DFT results

[r2SCAN] PbNpZrO6 in P-31c: magnitude of m_s(Np) with SOC = 0.93 μ_B, total spin magnetic moment with spin-orbit coupling = 0.94 μB per formula unit
[r2SCAN+rVV10 with HSE06 band edges] MoSSe/In2Se3-oct van der Waals heterostructure (remark: this method failed a lab check: barrier for holes): VBO (In2Se3-oct relative to MoSSe) = -1.09 eV
[MS-B86bl] HgO in P3221: mean atomic volume = 19.8 A^3/atom [lab value: HgO (Imm2): volume = 16.13 Å³/atom (diffraction)]
[r2SCAN+rVV10 with dielectric-dependent hybrid r2SCAN band edges] F-43m AlSb(100) on P-4m2 CdZnTe2(001) [zincblende (100)], fit 4 (remark: not checked against measurements): VBO (AlSb relative to CdZnTe2) = 0.11 eV, CBO (AlSb relative to CdZnTe2) = -0.01 eV
[r2SCAN+U] orthorhombic MnMgGeO4 in Imma: conduction-band effective mass along b = 0.33 m0, m_e*[001] = 0.37 m0, electron effective mass along a = 0.38 m0
[r2SCAN with spin–orbit coupling] monoclinic VCdCsCl6 in C2: V orbital moment for magnetization along the b axis = -0.035 μ_B
[r2SCAN] Zr5Sn3N in P63/mcm, (10-11) surface, ending in half a plane of ZrSn over ZrSn and Zr: out-of-plane displacement of outer tin atoms (positive away from the slab centre) = 0.12 Å, out-of-plane displacement of outer zirconium atoms (positive away from the slab centre) = -0.47 Å
[r2SCAN] hexagonal La2O3, vacancy–zirconium defect pair (Va_La–Zr_La) (remark: the host may rearrange around Zr_La–v_La(0)): transition level (0/2-) above E_v = 0.82 eV